Computed values

According to r²SCAN, LaMnSi [P4/nmm, #129] has a maximum magnetic moment on an individual atom of 3.64 Bohr magnetons and an energy by which FM order is favored over the best competing order of -146 meV per magnetic atom. In experiments on it, the ordered moment is 3.27 μB (powder, for Mn, 1.4 K, neutron diffraction).

At the QSGW with the vertex level, demicheleite-(I) (bismuth sulfoiodide) [Pnma, #62] (on the r2SCAN+rVV10 structure) shows a calculated bandgap of 2.8 eV. In the lab, BiSI (Pnma) shows a band gap of 1.59 eV.

According to PBEsol, MnSnNi10 [C2/m, #12] has a lowest optical phonon frequency at Γ (imaginary shown as negative) of 108.9 cm-1.

According to r²SCAN, BaCdP2O7 [P-1] has an E_above_hull of 0.0 meV/atom, a cohesion energy of 5.30 eV per atom and a volumetric mass density of 4.70 g/cm^3.

According to r²SCAN, PbGdCuS3 [Cmcm, #63] has a volume per atom of 22 A^3/atom.

According to r²SCAN, Fr2RbH3 [I4/mmm] (-2% biaxial strain in the (100) plane) has an E(ε) − E(0) of 1.822 meV/atom and an average in-plane stress (tensile positive) of -0.464 GPa.

According to r²SCAN, Ba2TiSiP4 [C2/m, #12] has a volume per atom of 26 A^3/atom.

According to r2SCAN+rVV10, a-(SiO2)0.788(Al2O3)0.127(B2O3)0.085 (remark: a learned potential made the glass; the cells have voids; this method failed its lab check; its conductivities tend to be low) has a thermal conductivity at 300 K from Allen-Feldman theory of 0.872 W/m-K and a 300 K thermal diffusivity of 0.502 mm²/s.

At the r²SCAN level, Sc6Si2SbSe3 [C2/m, #12] shows a NN Sc–Si separation of 2.67 Å, a NN Sc–Se separation of 2.73 Å and a NN Sc–Sb separation of 2.83 Å.

According to r²SCAN, TaMo [P4/nmm, #129] has an E_form of -0.2 eV per atom.

At the PBEsol level, Ce2FeGe4 [Amm2, #38] (-2% uniaxial strain along [100]) shows a D(E) averaged from about 0.2 eV below to about 0.2 eV above EF of 1.383 states/eV per atom, a spin polarization near EF of -19.84 %, a maximum local spin moment of 0.876 Bohr magnetons, an E(ε) − E(0) of 4.028 meV/atom and an axial stress under uniaxial loading (tensile positive) of -3.222 GPa.

At the PBE level, villiaumite (sodium fluoride) shows a calculated bandgap of 6.1 eV. In the lab, it shows a band gap of 11.5 eV.

At the r²SCAN level, Bi 4f in pyrochlore bismuth stannate (reference: bismuth, in space group 166) shows a core-level-to-VBM binding energy difference of 157.25 eV, a core-level shift of 0.25 eV, an initial-state contribution to the core-level shift of -0.97 eV and a screening contribution to the core-level shift of 1.22 eV.

According to r2SCAN0, K2CuGa3Se6 [C2/c, #15] (on the r2SCAN+rVV10 structure) has a calculated bandgap of 3.3 eV.

According to r²SCAN, CoS2 [Pa-3] has a spin magnetic moment μS on the cobalt atom of 1.05 Bohr magnetons. Experiment gives CoS2 (Pa-3) an ordered moment of 0.9 μB (pyrite type, for Co, neutron diffraction and NMR).

According to learned potential, on a structure that it relaxed and DFT didn't, a (001)-oriented surface of lanthanum pentaphosphide [P2_1/m, #11] (slab: large) has a MLIP adsorption energy of H (MLIP-relaxed structure, no DFT relaxation) of 0.337 eV, a CO adsorption energy E_ads by machine-learned force field (MLFF-optimised geometry, not re-optimised with DFT) of -0.44 eV and a MLIP-predicted ΔE_H* − ΔE_CO* on a structure relaxed with the MLIP only of 0.77 eV.